First-principles data

[r2SCAN] Y6Zn3HgIn2 [I4mm]: formation energy from the elements = -0.51 eV/atom
[vdW-DF-cx] MnB4 (manganese tetraboride) [P21/c, monoclinic]: formation energy from the elements = -0.33 eV/atom
[r2SCAN] ordered In0.25Ga0.75N [R3m, rhombohedral]: formation energy from the elements = -0.44 eV/atom
[PBEsol] AlB2NSb2 [P3m1, trigonal]: formation energy from the elements = 0.03 eV/atom
[rVV10] In2SnTe4 [R-3m, rhombohedral]: formation energy from the elements = -0.25 eV/atom
[SCAN+rVV10] ordered Cd0.5Zn0.5SnO2 [Pm, monoclinic]: formation energy from the elements = -1.37 eV/atom
[r²SCAN+U+rVV10] Cl12Ge5Mn [C2/m, monoclinic]: formation energy from the elements = -0.94 eV/atom
[r²SCAN+rVV10] C18H8N5S2 [P21/m]: formation energy from the elements = 0.23 eV/atom
[vdW-DF-cx] AuTaTi2 [Ama2, orthorhombic] (remark: doubtful: it includes the strain energy of another functional's geometry): formation energy from the elements = -0.32 eV/atom
[LDA] GaMnV [I4mm, tetragonal]: formation energy from the elements = -0.27 eV/atom
[HSE06] AgAuSc [I4mm, tetragonal]: formation energy from the elements = -0.63 eV/atom
[r2SCAN] F8NpPbTl2 [I-4m2, tetragonal]: formation energy from the elements = -2.95 eV/atom
[r2SCAN] IrO12RuSr8 [R-3, rhombohedral]: formation energy from the elements = -2.58 eV/atom
[MACE-MPA-0 (machine-learned potential)] Cu3Pt [C2/m, monoclinic]: formation energy from the elements = -0.11 eV/atom; vs expt.: Cu3Pt (Pm-3m): formation enthalpy = -43.2 kJ/mol, or -0.112 eV per atom
[r2SCAN] GeV [Cmcm, orthorhombic]: formation energy from the elements = -0.24 eV/atom
[r2SCAN] BrF4I3Rb4 [Amm2, orthorhombic]: formation energy from the elements = -2.00 eV/atom